We ran DFT-r2SCAN on Na2ZnSi3O8 [#4] and found that its strongest infrared line is 965 cm-1, its strongest infrared line's intensity is 1189 km/mol, its total infrared intensity is 8157 km/mol and its highest polar longitudinal frequency is 1167 cm-1.
When Sc8MgAg2 intermetallic [#12] is calculated with DFT-r2SCAN, the field gradient Vzz (Mg) is 0.82 ×10²¹ V/m², the field gradient's asymmetry (Mg) is 0.63, the quadrupole coupling size (Mg) is 3.93 MHz, the highest NQR line (Mg) is 1.10 MHz, the field gradient Vzz (Ag) is 2.50 ×10²¹ V/m² and the field gradient's asymmetry (Ag) is 0.20.
We ran r2SCAN+rVV10 on calcium zirconium chloride (CaZrCl6) [#12] and found that its energy above hull is 15 meV/atom, its cohesive energy is 4.40 eV/atom and its density is 2.62 g/cm³.
When indium iridium fluoride (InIrF6) [#148] is calculated with MS2, the mean electron effective mass is 1.40 m_e.
When YIn3N4 [P-43m] is calculated with DFT (LDA), the birefringence (extraordinary less ordinary index) is 0.000.
When HfTiRh4Zn2 intermetallic [#123] is calculated with DFT-r2SCAN, the plasma frequency is 2.49 eV, the rms Fermi velocity is 5.13 ×10⁵ m/s, the resistivity times mean free path is 43.2 ×10⁻¹⁶ Ω m², the lowest plasma frequency is 2.39 eV, the highest plasma frequency is 2.67 eV and the resistivity times mean free path along best axis is 37.8 ×10⁻¹⁶ Ω m².
When NbRuCo2 intermetallic [#123] (applied [001]–[110] shear of +3%) is calculated with DFT-PBEsol (remark: without LO-TO splitting), the highest zone-center phonon frequency is 249 cm-1.
We ran DFT-r2SCAN on Lu5Pb3 [P63/mcm] and found that its mean Bader basin volume (Lu) is 19.7 Å³ and its mean Bader basin volume (Pb) is 39.2 Å³.
When cesium rubidium cerium fluoride (Cs2RbCeF6) [#14] is calculated with DFT-HSE06, the sizes of the largest moments within atomic spheres (Ce) is 0.93 μB.
We ran DFT-r2SCAN on YMg3Zn8 [R3m] and found that its states at the Fermi level per eV per atom of its element (Y 4d) is 0.94 and its states at the Fermi level per eV per atom of its element (Zn 3d) is 0.008.
When BeHg3Se2Te2 [#25] is calculated with DFT-r2SCAN, the reflectance at 589 nm is 32.02 %, the refractive index at 589 nm is 3.349, the refractive index at 193 nm is 1.831 and the extinction coefficient at 193 nm is 1.919.
When cesium cerium uranium sulfide (Cs2Ce2US6) [#12] is calculated with r2SCAN+rVV10, the formation energy is -2.03 eV/atom.
We ran r2SCAN+rVV10 on P4/mmm FePt(001) on Pnma SrRuO3(010) and found that its work of separation is 4.63 J/m², its shortest distance across is 1.88 Å and its contact potential is -0.31 eV.
When tungsten molybdenum boride (WMoB2) [#38] is calculated with Eliashberg theory (on r2SCAN's linear response, with PBEsol's spin-orbit correction), the Sommerfeld coefficient γ in r2SCAN, with any correction for spin-orbit coupling is 6.18 mJ/(mol K²), the superconducting temperature by anisotropic Eliashberg theory in r2SCAN, with any correction for spin-orbit coupling is 5.5 K, the electron-phonon coupling λ is 0.62, the superconducting temperature by isotropic Eliashberg theory in r2SCAN, with any correction for spin-orbit coupling is 5.1 K, the spread of the superconducting gap over the Fermi surface in r2SCAN, with any correction for spin-orbit coupling is 51 % and the London penetration depth without defects in r2SCAN, with any correction for spin-orbit coupling is 36 nm.
We ran r2SCAN+U on copper nickel fluoride (Cu2NiF5) [#63] (T/K = 300) and found that its frequency below which heat is carried (50%) is 52 cm-1 and its frequency below which heat is carried (90%) is 155 cm-1.
When rubidium magnesium scandium chloride (RbMgScCl6) [#163] is calculated with r2SCAN+rVV10, the rms displacement along one axis at 0 K (Rb) is 0.058 Å, the rms displacement along one axis at 0 K (Mg) is 0.064 Å, the rms displacement along one axis at 0 K (Sc) is 0.053 Å and the rms displacement along one axis at 0 K (Cl) is 0.068 Å.
We ran DFT-r2SCAN on Ca2PdAg3 intermetallic [#8] and found that its field gradient Vzz (Pd) is -5.34 ×10²¹ V/m², its field gradient's asymmetry (Pd) is 0.92, its quadrupole coupling size (Pd) is 85.1 MHz and its highest NQR line (Pd) is 22.8 MHz.
When lithium magnesium boride (LiMg6B2) [#187] (spin-orbit: if heavy) is calculated with linear response in r2SCAN, the electron-phonon coupling λ in r2SCAN, with any correction for spin-orbit coupling is 0.34.
When CuInZrSe2S [#63] is calculated with DFT-r2SCAN, the mean electron effective mass is 0.56 m_e.
We ran DFT-r2SCAN on the (100) facet of barium copper sulfide (BaCu4S4) [#87] and found that its surface energy is 0.48 J/m2.
When YSc2Cu9 intermetallic [#166] is calculated with DFT-r2SCAN, the permittivity at 633 nm (ε1) is -9.0 and the permittivity at 633 nm (ε2) is 11.
We ran DFT-r2SCAN on the (001) facet of hafnium selenide (Hf2Se3) [#70] and found that its surface energy is 0.54 J/m2.
When Ba8Au3Zn intermetallic [#166] is calculated with r2SCAN+rVV10, the theoretical band gap with spin-orbit coupling is 0.00 eV.
When lanthanum ruthenium carbide (LaRuC2) [#63] is calculated with DFT-r2SCAN (remark: metallic, and in good metals electrons carry most of the heat), the bulk over shear modulus is 1.96, the longitudinal sound speed is 5.91 km/s, the transverse sound speed is 3.26 km/s, the mean sound speed is 3.63 km/s, the Debye temperature is 445 K and the minimum lattice thermal conductivity is 1.2 W/(m K).
When Nb3SBrCl6 [#156] is calculated with r2SCAN+rVV10, the mean electron effective mass is 3.70 m_e.
We ran r2SCAN+U shifted to the HSE06 gap on potassium lead cerium bromide (KPbCeBr6) [#163] and found that its refractive index at long wavelengths is 1.70, its electronic permittivity is 2.90, its refractive index at 589 nm is 1.73, its birefringence at long wavelengths is 0.034, its birefringence at 589 nm is 0.037 and its Abbe number is 41.
When amorphous AlO0.6N0.6 in contact with InP is calculated with r2SCAN with hybrid band edges (remark: a learned potential made the glass; this method failed its lab check), the electron barrier is 2.004 eV and the hole barrier is 1.364 eV.
When AgZn2InS4 [I-42m] (at 300 K) is calculated with DFT-r2SCAN, the lattice thermal conductivity within one 100 nm grain (a) is 2.3 W/(m K), the lattice thermal conductivity within one 100 nm grain (b) is 2.3 W/(m K) and the lattice thermal conductivity within one 100 nm grain (c) is 1.9 W/(m K).
When orthorhombic PdSi ((001)-plane biaxial strain: -2%) is calculated with DFT-HSE06, the theoretical band gap is 0.00 eV. Measurements on unstrained PdSi (B31, Pnma) find a band gap of 0 eV (a metal, no gap).
We ran DFT-HSE06 on N on O's site in θ-Al2O3 [C2/m] (site 4i at 0.5 0 0.76) and found that its emission width at 300 K (hole capture at charge -1) is 0.81 eV.
When Rh2TaSi [I4/mmm] is calculated with DFT-r2SCAN, the unscreened plasma energy of free electrons is 4.46 eV, the least unscreened plasma energy over polarisations is 4.30 eV, the lowest plasmon is 17.03 eV, the sunlight absorbed by an opaque piece is 46 %, the daylight through a 10 nm film is 20 % and the width of hyperbolic range is 0.00 eV.
When CdCl2-type NiCl2 is calculated with vdW-DF3-opt2, the spin moment of Ni is 1.44 μB. Experiment gives it an ordered moment of 2.11 μB (for Ni).